DFT results

At the SG4 level, Nb5C4N (R-3m) (at 5 GPa) shows a computed bandgap of 0.0 eV.
According to r²SCAN, Ca2CuRhO6 (P21/c) has a ħω_p of 1.54 eV, a v_F,rms of 2.39 ×10⁵ m/s, a resistivity–mean free path product (ρλ) of 54.4 ×10⁻¹⁶ Ω m², a lowest plasma frequency ω_p of 1.34 eV, a max. plasma freq. of 1.71 eV and a ρ × λ (best axis) of 46.2 ×10⁻¹⁶ Ω m².
According to SOGGA, cubic BaSi2 has a lowest Γ-point phonon frequency excluding acoustic modes (imaginary reported as negative) of 55.28 cm^-1.
At the r²SCAN level, Ca2Pd3Au3 (Pmmm) shows a bare Drude plasma energy of 4.64 eV, a smallest principal value of unscreened ħω_p of 4.49 eV, a Q_LSP (−ε′/ε″) at 633 nm of 0.35, a total solar absorptance of an opaque surface of 41 %, a T_vis of a 10 nm film of 31 % and a width of the energy range where the principal components of Re ε differ in sign of 0.00 eV.
According to MS0, TaNi6Cd (P4/mmm) (on the lattice of TaNi6In) has a density of states N(E) averaged over approximately E_F ± 0.2 eV of 0.831 states/eV per atom.
At the r²SCAN level, Ba3GaSn3 (C2/m) shows a N_5d(E_F) of Ba in states/(eV·Ba atom) of 0.35, a N_4s(E_F) of Ga in states/(eV·Ga atom) of 0.046, a N_4p(E_F) of Ga in states/(eV·Ga atom) of 0.18, a N_5s(E_F) of Sn in states/(eV·Sn atom) of 0.019 and a N_5p(E_F) of Sn in states/(eV·Sn atom) of 0.24.
According to r²SCAN, Rh2Zn3 (P4/m) has a d_NN(Rh–Zn) of 2.53 Å and a minimum Zn–Zn interatomic distance of 2.70 Å.
According to r2SCAN with HSE06 band edges, a N-on-In antisite defect in ordered In0.5Al0.5N (Pmc21) has a FWHM at 300 K of the luminescence from electron capture by a centre of charge +1 of 0.50 eV.
At the r²SCAN level, Ca3SiO (Pnma) shows a volume per atom of 21 Å³/atom. When Ca3SiO (Pnma) is measured, the volume is 20.98 Å³/atom (diffraction).
According to r2SCAN+rVV10, RaBeCl4 (Pnna) has an E above hull of 0.0 meV atom⁻¹, an E_coh of 4.15 eV atom⁻¹, a calculated density of 3.82 g cm⁻³ and a heat of formation with spin-orbit effects included of -2.343 eV atom⁻¹.
According to r2SCAN+rVV10, β-NaFeO2-type ZnGeN2 has a maximum acousto-optical figure of merit n⁶p²/(ρv³) for longitudinal sound waves of 4.26 10⁻¹⁵ s³/kg, a maximum n⁷p²/(ρv) for Brillouin scattering of 73.0 10⁻⁹ m² s/kg, a pressure coefficient of the mean refractive index of -4.05 10⁻³ per GPa and a maximum stress-optic coefficient of 5.26 per TPa.
At the r2SCAN+rVV10 level, KGaCl4 (Pnma) shows a chlorine 3p band centre (filled states only, valence band top at zero) of -1.10 eV.
According to r2SCAN + spin-orbit coupling, Bi2Ge3Se6 (R3m) (remark: The undoped crystal's own electrons and holes change the coefficient by 10 μV/K or more up to 10²⁰ per cm³ at 300 K, up to 10²¹ at 600 K and up to 10²¹ at 900 K, and the second set's often at heavier doping and lower temperature too. Those values, of which some even have their sign reversed, hang on the overlap, and on giving electrons and holes the same relaxation time. r2SCAN can close a real gap. HSE06 gives these bands no gap) has an undoped electrical conductivity over relaxation time at 300 K of 34 ×10¹⁸ per Ω m s, an undoped electrical conductivity over relaxation time at 600 K of 33 ×10¹⁸ per Ω m s and an undoped electrical conductivity over relaxation time at 900 K of 33 ×10¹⁸ per Ω m s.
At the r²SCAN level, La3MoN5 (I4/mcm) shows an incompressibility of 128 GPa.
According to DD-RSH-CAM, PbH3Cl (Cmc21) (at 1 GPa) has a computed bandgap of 5.8 eV.
At the r²SCAN level, Tl2PbRh2O6 (C2/m) shows an electron occupation of the 6p subshell per lead atom of 0.9, a lead 6p band centre (filled states only, valence band top at zero) of -4.97 eV, an electron occupation of the 4d subshell per rhodium atom of 7.3, a rhodium 4d band centre (filled states only, valence band top at zero) of -2.25 eV, an electron occupation of the 2p subshell per oxygen atom of 4.8 and an oxygen 2p band centre (filled states only, valence band top at zero) of -3.83 eV.
At the r²SCAN level, the (10-12) surface plane of ordered BaGe2.5Si1.5O9 (P-6) shows a surface energy γ of 1.2 J/m^2.
At the r²SCAN level, the 57Fe Mössbauer spectrum of ScFeB4 (Pbam) shows a Fe IS vs. α-Fe of 0.12 mm/s, a Fe quadrupole splitting of 0.54 mm/s, a zz component of the Fe electric-field-gradient tensor in its principal axis system of 3.16 ×10²¹ V/m² and an asymmetry parameter of the electric field gradient at Fe of 0.38.
At the r2SCAN+U level, NiGeF6 (P-31c) shows a Ni RMS displacement per axis at 0 K of 0.041 Å, a Ge RMS displacement per axis at 0 K of 0.035 Å and a F RMS displacement per axis at 0 K of 0.058 Å.
According to r²SCAN, Au3Sn2Ge3As6 (I-43m) has a calculated density of 7.85 g cm⁻³ and an E_coh of 3.32 eV atom⁻¹.
At the vdW-DF3-opt2 level, YbIn3 (Pm-3m) shows a volume per atom of 24 Å³/atom. In the lab, it shows a volume of 24.60 Å³/atom (diffraction).
At the r²SCAN level, Sr2Zn4AlSn3 (P-4m2) shows an electron occupation of the 3d subshell per zinc atom of 10, a DOS-weighted average of E − E_F over occupied Zn 3d states of -7.78 eV, an electron occupation of the 3p subshell per aluminum atom of 2.8, a DOS-weighted average of E − E_F over occupied Al 3p states of -2.91 eV, an electron occupation of the 5s subshell per tin atom of 1.6 and a DOS-weighted average of E − E_F over occupied Sn 5s states of -7.76 eV.
According to r2SCAN with HSE06 band edges, an O vacancy in AlGeO3 (P-31m) has an E_ZPL (electron capture, initial charge +1) of 3.31 eV, a lattice relaxation energy for electron capture by the +1 charge state of 1.29 eV, an average vibrational quantum for electron capture by a centre of charge +1 of 58 meV, a Huang–Rhys factor S (lower bound, electron capture, q = +1) of 22.0, a classical barrier for nonradiative electron capture in the +1 charge state of 0.80 eV and a luminescence peak if a centre of charge +1 captures an electron radiatively of 2.02 eV.
According to r2SCAN+rVV10, CsSrCdBr5 (C2/c) has an E above hull of 79 meV atom⁻¹, an E_coh of 3.20 eV atom⁻¹ and a calculated density of 3.85 g cm⁻³.